DFT results

formula  space group  system  expt.  method  result
Ti4InBiN2  P-6m2  O_N center, 1 in 8  -  r2SCAN  lattice constant a 3.221 Å; lattice constant c 13.38 Å; mean distance from the doped site to its 6 nearest neighbours 2.134 Å; change in volume per atom 0.141 %
ordered In0.2Al0.8P  R3m  at 4.5 GPa  -  HSE06  lattice constant a 3.867 Å; lattice constant c 47.47 Å; density 3.061 g/cm³; mean distance to the nearest neighbour 2.345 Å; shortest distance from P to its first shell of neighbours 2.318 Å; longest distance from P to its first shell of neighbours 2.504 Å
Si3N  Cmmm  at 3 GPa  -  r2SCAN+rVV10  lattice constant a 6.688 Å; lattice constant b 11.49 Å; lattice constant c 5.101 Å; density 1.665 g/cm³; mean distance to the nearest neighbour 1.926 Å; shortest distance from N to its first shell of neighbours 1.117 Å
L12 YPd3  Pm-3m  -  a = 4.076 Å (ordered Cu3Au type)  PBE+D3  lattice constant a 4.069 Å
gahnite (zinc aluminate)  -  -  a = 8.085 Å (gahnite, spinel, 299 K, X-ray diffraction)  r2SCAN  lattice constant a 8.085 Å
KLiSe  P4/nmm  -  a = 4.517, c = 7.241 Å (diffraction)  PBEsol  lattice constant a 4.458 Å; lattice constant c 7.187 Å; density 2.907 g/cm³; mean distance to the nearest neighbour 2.851 Å
ordered Hf1.5Zr0.5CS  P3m1  -  -  r2SCAN  lattice constant a 3.387 Å; lattice constant c 12.04 Å
PtPd2Tl  P4/mmm  +0.8% biaxial strain in the (001) plane  -  r2SCAN  lattice constant a 4.145 Å; lattice constant c 3.902 Å; density 15.17 g/cm³; mean distance to the nearest neighbour 2.846 Å; shortest distance from Pd to its first shell of neighbours 2.846 Å; longest distance from Pd to its first shell of neighbours 2.931 Å